First-principles data

Calculations on matlockite-type SrClF [P4/nmm] with r²SCAN yield a shear modulus of 28 GPa and a Young's modulus of 71 GPa.
Calculations on K3LiPb3O8 [R-3m] with r²SCAN yield a shear modulus of 38.0 GPa, a Young's modulus of 96.8 GPa, a Poisson ratio of 0.27, a density of 6.18 g/cm³, a hydrostatic bulk modulus of 69.7 GPa and a universal anisotropy index of 0.56.
Calculations on orthorhombic Li2TiO3 (lithium titanium oxide) [Cmc21] with r2SCAN+U yield a shear modulus of 35 GPa and a Young's modulus of 90 GPa.
Calculations on tetragonal intermetallic BaSr2Zn3 [P4/mmm] with r²SCAN yield a shear modulus of 17.5 GPa, a Young's modulus of 43.0 GPa, a Poisson ratio of 0.23, a density of 4.58 g/cm³, a hydrostatic bulk modulus of 26.3 GPa and a universal anisotropy index of 0.12.
With r²SCAN, we obtain for defect chalcopyrite Ga2MnSe4 a shear modulus of 21 GPa and a Young's modulus of 54 GPa.
With r²SCAN, we obtain for monoclinic ZrTa3N6 (zirconium tantalum nitride) [P21/m] a shear modulus of 150 GPa and a Young's modulus of 386 GPa.
Calculations on trigonal Zn2Cr4CN [P-3m1] with r²SCAN yield a shear modulus of 104 GPa, a Young's modulus of 248 GPa, a Poisson ratio of 0.20, a density of 6.58 g/cm³, a hydrostatic bulk modulus of 136 GPa and a universal anisotropy index of 0.03.
Calculations on trigonal SrSnV2O8 (strontium tin vanadium oxide) [P-3m1] with r²SCAN yield a shear modulus of 27.9 GPa, a Young's modulus of 75.0 GPa, a Poisson ratio of 0.34, a density of 3.93 g/cm³, a hydrostatic bulk modulus of 77.1 GPa and a universal anisotropy index of 1.7.
With r²SCAN, we obtain for tetragonal intermetallic Ti2Ir2Sn [P4/mbm] a shear modulus of 73.5 GPa, a Young's modulus of 196 GPa, a Poisson ratio of 0.33, a density of 12 g/cm³, a hydrostatic bulk modulus of 191 GPa and a universal anisotropy index of 0.64.
Calculations on tetragonal AuCu4PdCsP2 [P4/mmm] with r²SCAN yield a shear modulus of 23 GPa and a Young's modulus of 61 GPa.
With r²SCAN, we obtain for triclinic Al2TlKAs4S10 [P1] a shear modulus of 11 GPa and a Young's modulus of 28 GPa.
Calculations on trigonal CsPd9Ag6S2 (cesium palladium silver sulfide) [P-3] with r²SCAN yield a shear modulus of 24 GPa and a Young's modulus of 63 GPa.
As measured, SnO2 (Pbcn) has a bulk modulus of 199 GPa (powder, X-ray diffraction in a diamond anvil cell). As measured, SnO2 (P42/mnm) has a shear modulus of 98 GPa (polycrystal, ultrasonic) and a Young's modulus of 236 GPa (298 K). As measured, SnO2 (phase not stated) has a density of 6950 kg/m³ (tetragonal). As measured, SnO2 (rutile, P42/mnm) has a Poisson's ratio of 0.294 (298 K, Hill average from single-crystal constants, ultrasonic pulse). With r²SCAN, we obtain for alpha-PbO2-type SnO2 [Pbcn] a shear modulus of 91.4 GPa, a Young's modulus of 238 GPa, a Poisson ratio of 0.30, a density of 7.03 g/cm³, a hydrostatic bulk modulus of 200 GPa and a universal anisotropy index of 0.43.
Calculations on Dy3Pd2Ga9 [Immm] with r²SCAN yield a shear modulus of 50.5 GPa, a Young's modulus of 129 GPa, a Poisson ratio of 0.28, a density of 8.83 g/cm³ and a hydrostatic bulk modulus of 97.0 GPa.
With r²SCAN, we obtain for Ca3Au4Bi [R-3m] a shear modulus of 17.9 GPa, a Young's modulus of 48.5 GPa, a Poisson ratio of 0.36, a density of 9.85 g/cm³, a hydrostatic bulk modulus of 56.1 GPa and a universal anisotropy index of 0.69.
When In2CdO4 (Fd-3m) is measured, the density is 6.92 g/cm³ (spinel, powder). With r²SCAN, we obtain for cubic spinel In2CdO4 a shear modulus of 47.7 GPa, a Young's modulus of 129 GPa, a Poisson ratio of 0.35, a density of 6.93 g/cm³, a hydrostatic bulk modulus of 147 GPa and a universal anisotropy index of 0.68.